First-principles data

AsSeCl (P63mc) was studied in r2SCAN+D3(BJ), where its a equals 3.702 Å, its unit cell dimension c equals 12.12 Å, its volumetric mass density equals 4.371 g/cm³, its average nearest-neighbour interatomic distance equals 2.627 Å and its average layer spacing d_avg equals 6.062 Å.
CdMg₂S₂Se₄Zn₃ (P1, No. 1) (ε_biax = -1.5% in the (100) plane) was studied in HSE06 hybrid DFT, where its a equals 6.738 Å, its b lattice parameter equals 6.937 Å, its unit cell dimension c equals 6.957 Å, its volumetric mass density equals 4.342 g/cm³, its average nearest-neighbour interatomic distance equals 2.410 Å and its shortest Mg–neighbor distance in the first coordination shell equals 2.418 Å.
Within revPBE+D3, altaite (lead monotelluride) is found to have an a of 6.440 Å. Experimentally, it has a = 6.45 Å (cubic NaCl type, 300 K).
ordered GaAs₀.₁₂₅Sb₀.₈₇₅ (Amm2, No. 38) was studied in r2SCAN meta-GGA, where its a equals 4.303 Å, its b lattice parameter equals 17.18 Å and its unit cell dimension c equals 12.13 Å.
1T-titanium(IV) selenide (P3̄m1, No. 164) was studied in BLYP (remark: it relaxed far from the starting structure), where its a equals 3.647 Å and its unit cell dimension c equals 11.201 Å. Measurements on it find a = 3.53 Å (hexagonal).
Within HSE06 hybrid DFT, NaAcSbH (P-6m2) (+2% uniaxial strain along [0001]) is found to have an a of 4.832 Å, a unit cell dimension c of 4.720 Å, a volumetric mass density of 6.486 g/cm³, an average nearest-neighbour interatomic distance of 2.575 Å, a shortest Sb–neighbor distance in the first coordination shell of 2.790 Å and a longest Sb bond length in the first coordination shell of 2.790 Å.
fluorite-type lutetium dihydride was studied in r2SCAN+D4, where its a equals 4.967 Å. As measured, it has a = 5.033 Å (cubic fluorite-type, powder).
InGa3NP2As (Pmm2) (-3% biaxial strain in the (001) plane) was studied in r2SCAN meta-GGA, where its a equals 3.715 Å, its b lattice parameter equals 7.364 Å, its unit cell dimension c equals 5.518 Å, its volumetric mass density equals 5.223 g/cm³, its average nearest-neighbour interatomic distance equals 2.172 Å and its shortest Ga–neighbor distance in the first coordination shell equals 1.962 Å.
F₅FeRh (C2/c, No. 15) was studied in PBE+U, where its a equals 8.692 Å, its b lattice parameter equals 6.532 Å, its unit cell dimension c equals 7.517 Å and its β (conventional cell) equals 115.2 degrees.
CeP₂S₇Tl₂ (P2₁/c, No. 14) was studied in rVV10, where its a equals 9.122 Å, its b lattice parameter equals 6.779 Å, its unit cell dimension c equals 20.841 Å and its β equals 107.37 degrees.
Within r2SCAN meta-GGA, a zirconium-on-titanium substitution (Zr_Ti) in CaSb₂Ti (R3̄m, No. 166) (1 of 7 replaced) is found to have an a of 4.118 Å, a unit cell dimension c of 21.77 Å, a mean dopant–neighbour distance over the 6 closest atoms of 2.927 Å and a relative change in volume per atom of 1.097 %.
L10 PtV was studied in r2SCAN meta-GGA, where its a equals 2.687 Å, its unit cell dimension c equals 3.889 Å, its volumetric mass density equals 14.55 g/cm³ and its average nearest-neighbour interatomic distance equals 2.687 Å. In the lab, it shows a = 2.694, c = 3.88 Å (diffraction).
Within r2SCAN meta-GGA, Hg₂Pt (P4/mmm, No. 123) is found to have an a of 4.765 Å and a unit cell dimension c of 2.951 Å. As measured, it has a = 4.68, c = 2.91 Å.
Within r2SCAN meta-GGA, O₆Se₂Sn (P2₁/c, No. 14) is found to have an a of 4.809 Å, a b lattice parameter of 8.593 Å, a unit cell dimension c of 7.032 Å, a volumetric mass density of 4.573 g/cm³, an average nearest-neighbour interatomic distance of 1.743 Å and a β (conventional cell) of 111.4 degrees. Measurements on O6Se2Sn (P21/c) find a = 4.784, b = 8.529, c = 6.943 Å (single crystal, single-crystal X-ray diffraction, on the paper's own axes) and a density of 4.68 g/cm³ (β, monoclinic, single crystal, calculated from X-ray cell).
Within HSE06+D3, monazite-type samarium(III) phosphate is found to have an a of 6.308 Å, a b lattice parameter of 6.848 Å, a unit cell dimension c of 7.989 Å and a β of 126.19 degrees. As measured, it has b = 6.888 Å (diffraction, on the paper's own axes).
Ce₂O₃ (dicerium trioxide) (P3̄m1, No. 164) was studied in DFT (PBE), where its a equals 3.836 Å and its unit cell dimension c equals 6.079 Å. Experiment gives it a = 3.889, c = 6.054 Å (hexagonal, precipitate in Ti alloy).
Ge₂NSc₂Ti₂ (I4/mmm, No. 139) was studied in r2SCAN meta-GGA, where its a equals 4.022 Å, its unit cell dimension c equals 14.22 Å, its volumetric mass density equals 4.981 g/cm³, its average nearest-neighbour interatomic distance equals 2.325 Å and its separation of the closest pair of atoms equals 2.011 Å.
NbO₈TaV₂ (Pnc2, No. 30) (at p = 12 GPa) was studied in DFT (PBEsol), where its a equals 4.759 Å, its b lattice parameter equals 4.502 Å, its unit cell dimension c equals 11.33 Å, its volumetric mass density equals 6.889 g/cm³, its average nearest-neighbour interatomic distance equals 1.935 Å and its average nearest-neighbor distance at the 6-coordinate V site equals 1.943 Å.
A titanium-on-zirconium substitution (Ti_Zr) (next to 3 N) in CNZr₃ (R3m, No. 160) (1 of 21 replaced) was studied in r2SCAN meta-GGA, where its a equals 3.301 Å, its unit cell dimension c equals 23.78 Å, its mean dopant–neighbour distance over the 3 closest atoms equals 2.123 Å and its relative change in volume per atom equals -1.078 %.
Within r2SCAN meta-GGA, S substituting for Br (2-fold site) in CsBr3 (R-3m) (1 in 24) is found to have an a of 6.516 Å, a unit cell dimension c of 12.40 Å, a mean dopant–neighbour distance over the 2 closest atoms of 2.446 Å and a relative change in volume per atom of -0.448 %.
A sheet of ordered GeSe₀.₅Te₀.₅ was studied in rev-vdW-DF2, where its a equals 3.914 Å, its average nearest-neighbour interatomic distance equals 2.679 Å and its distance between the outermost atomic planes equals 5.353 Å.
BaCa3Se4 (P4/mmm) (at 8 GPa) was studied in r2SCAN meta-GGA, where its a equals 4.184 Å, its unit cell dimension c equals 11.72 Å, its volumetric mass density equals 4.642 g/cm³, its average nearest-neighbour interatomic distance equals 2.856 Å, its shortest Ba–neighbor distance in the first coordination shell equals 2.959 Å and its longest Ba bond length in the first coordination shell equals 3.067 Å.
Within r2SCAN+D3(BJ), Hf₂Se₃Te₃Ti (P3m1, No. 156) is found to have an a of 3.788 Å, a unit cell dimension c of 19.47 Å, a volumetric mass density of 7.034 g/cm³, an average nearest-neighbour interatomic distance of 2.722 Å, a shortest Hf–neighbor distance in the first coordination shell of 2.650 Å and a longest Hf bond length in the first coordination shell of 2.872 Å.
dicesium tin hexaiodide double perovskite was studied in r2SCAN meta-GGA, where its a equals 11.839 Å. In the lab, Cs2SnI6 (Fm-3m) shows a = 11.642 Å (cubic K2PtCl6 type, 300 K, powder XRD).
hexagonal diamond Si (P63/mmc) was studied in r2SCAN meta-GGA, where its a equals 3.832 Å, its unit cell dimension c equals 6.342 Å, its volumetric mass density equals 2.313 g/cm³ and its average nearest-neighbour interatomic distance equals 2.353 Å. Measurements on it find a = 3.8, c = 6.28 Å (Si(IV), hexagonal hP4, 293 K, metastable phase). Measurements on Si (Fd-3m) find a density of 2.33 g/cm³ (bulk).
CdCeCsSe₃ (Cmcm, No. 63) was studied in DFT-LDA, where its a equals 4.295 Å, its b lattice parameter equals 15.381 Å and its unit cell dimension c equals 11.073 Å. As measured, it has a = 4.388, b = 15.758, c = 11.424 Å (153 K, diffraction, on the paper's own axes).
Cd substituting for Ga (site 3 of 4) in Ga2TeSe (P-1) (1 in 16) was studied in rVV10, where its a equals 4.052 Å, its b lattice parameter equals 6.971 Å, its unit cell dimension c equals 16.75 Å, its mean dopant–neighbour distance over the 4 closest atoms equals 2.685 Å and its relative change in volume per atom equals 0.094 %.
Within r2SCAN meta-GGA, Cs₂I₆InLu (P4/mmm, No. 123) is found to have an a of 6.234 Å, a unit cell dimension c of 12.69 Å, a volumetric mass density of 4.435 g/cm³ and an average nearest-neighbour interatomic distance of 3.232 Å.
Within r2SCAN meta-GGA, AgNaRb₂Se₄Ti (C222, No. 21) (at p = 8 GPa) is found to have an a of 6.133 Å, a b lattice parameter of 12.65 Å, a unit cell dimension c of 5.773 Å, a volumetric mass density of 4.935 g/cm³, an average nearest-neighbour interatomic distance of 2.641 Å and a shortest Se–neighbor distance in the first coordination shell of 2.392 Å.
tetragonal scheelite bismuth vanadium tetraoxide (I4₁/a, No. 88) was studied in r2SCAN+D4, where its a equals 5.111 Å and its unit cell dimension c equals 11.576 Å. Measurements on it find a = 5.147, c = 11.722 Å (tetragonal scheelite type).
Within r2SCAN meta-GGA, ordered In₀.₂₅Al₀.₇₅P (Amm2, No. 38) (at p = 3 GPa) is found to have an a of 3.900 Å, a b lattice parameter of 7.805 Å, a unit cell dimension c of 11.03 Å, a volumetric mass density of 3.163 g/cm³, an average nearest-neighbour interatomic distance of 2.361 Å and a shortest In–neighbor distance in the first coordination shell of 2.472 Å.
AgCd₂Fe (P4/mmm, No. 123) (ε_biax = +2% in the (001) plane) was studied in DFT (PBEsol), where its a equals 2.925 Å, its unit cell dimension c equals 7.835 Å, its volumetric mass density equals 9.626 g/cm³, its average nearest-neighbour interatomic distance equals 2.808 Å, its shortest Ag–neighbor distance in the first coordination shell equals 2.925 Å and its longest Ag bond length in the first coordination shell equals 2.931 Å.